DFT results

Tb2CuS2O12H4 (#14)
functional: r²SCAN+U
H–O nearest-neighbor distance: 0.97 Å
S–O nearest-neighbor distance: 1.45 Å
Cu–O nearest-neighbor distance: 1.95 Å
Tb–O nearest-neighbor distance: 2.34 Å

KNaMg2Bi2 (P4mm)
functional: PBEsol
lowest q = 0 optical phonon frequency ν_opt (minus sign if imaginary): 55.02 cm^-1

NiPdGe (#129), [110] axis strained uniaxially by +1%
functional: PBEsol
atomic volume: 13 Å³/atom

Al3AgSr2 (#8)
functional: r2SCAN
modulus of rigidity (G): 26.6 GPa
E: 66.9 GPa
Poisson coefficient: 0.26
theoretical density: 3.99 g/cm³
bulk modulus B: 45.1 GPa
universal anisotropy: 0.62

InNi2Er2 (#65)
functional: r2SCAN
imaginary part of the dielectric constant due to interband transitions at 3 eV: 11
imaginary part of the dielectric constant due to interband transitions at 5 eV: 6.9

Zn17Nd2 (#166)
functional: r2SCAN
electrical resistivity at 300 K: 18 μΩ-cm

MoSc2O6 (#136)
functional: PBE0
calculated Eg (direct): 3.91 eV
calculated band gap in the presence of spin-orbit coupling: 3.90 eV
theoretical density: 4.49 g/cm³
energy relative to competing phases: 97 meV per atom

AsSe (#60)
functional: r²SCAN+D4
net spin moment: 0.0 μB per atom

SrMgZnGa2 (I-4m2)
functional: HSE06
atomic volume: 22 Å³/atom

InSe3 (#1), p-type transport
functional: HSE06 with spin–orbit coupling
Seebeck coefficient at room temperature and a carrier concentration of 1e+18 cm⁻³: 614 uV/K
Seebeck coefficient at room temperature and a carrier concentration of 1e+19 cm⁻³: 417 uV/K
Seebeck coefficient at room temperature and a carrier concentration of 1e+20 cm⁻³: 226 uV/K
Seebeck coefficient at room temperature and a carrier concentration of 1e+21 cm⁻³: 86 uV/K

GaInTeSe (#160), temperature: 300, bands: hse06, carriers: electrons, doping: 19
functional: phonons at Γ and the response to a field (r²SCAN+rVV10)
AMSET input static dielectric constant ε0: 10.1
effective polar-optical-phonon (POP) energy: 25 meV

TiAg2Li2S4 (#121), T = 300 K
functional: r2SCAN
median free path of the heat carriers: 72 nm
v_median of heat-carrying phonons: 1.9 km s⁻¹
median relaxation time τ of the heat carriers: 31 ps

NpCl4 (#12)
functional: r²SCAN+rVV10
spontaneous magnetization: 0.26 T

AlCu5La12 (#71)
functional: r2SCAN
atomic volume: 30 Å³/atom

Pt4Ni7Nb (#2)
functional: r2SCAN
ħω_p: 3.69 eV
rms electron group velocity at EF: 2.81 ×10⁵ m/s
product of electrical resistivity ρ and carrier mean free path λ: 12.1 ×10⁻¹⁶ Ω m²
minimum plasma frequency: 3.23 eV
largest principal plasma frequency: 4.01 eV
resistivity × MFP along the best axis: 10.5 ×10⁻¹⁶ Ω m²

BiZnRbF6 (#149)
functional: r2SCAN
theoretical density: 4.548 g/cm³
mean nearest-neighbor separation: 2.159 Å
lattice constant a: 5.821 Å
Zn-site bond length averaged over the 6 nearest neighbours: 2.044 Å

ZrS3 on GeH
functional: r²SCAN+rVV10
remark: unreliable, as it has next to no gap
binding energy per unit area: 9.79 meV Å⁻²
vdW gap width: 2.593 Å
dipole-induced potential step at the interface: 0.005 eV

Cd4BeSe5 (I-4), Cd on Se's site, site 8g at 0.09 0.82 0.78, in the growth that favours it most
functional: r²SCAN+rVV10 with HSE06 band edges
defect formation energy ΔHD,q (q = +2, EF = EV): -0.38 eV

hexagonal BiPO4 (#152)
functional: r2SCAN
ν of the strongest IR band: 974 cm^-1
IR intensity of the most intense mode: 2279 km/mol
total infrared intensity: 6117 km/mol
wavenumber of the highest-lying longitudinal polar phonon: 1136 cm^-1

MnFe2Si (#225)
functional: r2SCAN
stabilisation energy of spiral magnetic order with respect to the lowest-energy collinear order: 0.0 meV per magnetic atom
spin rotation per unit length along the spiral propagation direction: 0 ° per nm
canting angle from collinear alignment of the spin spiral's closest spins that rotate relative to each other: 0.00 deg
portion of the energy cost of twisting the magnetic order offset by frustrated couplings: 20 %

Pd5Se2 (C2/c)
functional: r2SCAN
theoretical density: 9.97 g/cm³
energy relative to competing phases: 38 meV per atom
crystal binding energy relative to isolated atoms: 3.85 eV/atom
density of states at the Fermi energy: 0.52 per eV per atom

M'-LuTaO4 (P2/c)
functional: r2SCAN
average ε∞: 4.403
polarization-averaged long-wavelength refractive index: 2.098
measured: electronic permittivity = 4.18 (M'-type fergusonite, P2/a, ceramic, 300 K, infrared reflectivity fit)

Ca2CuF6 (Cmce)
functional: r2SCAN
ΔEf: -3.5 eV/atom

Ru
functional: r2SCAN
modulus of rigidity (G): 210 GPa
E: 522 GPa
measured: shear modulus = 172 GPa, Young's modulus = 414 GPa (static)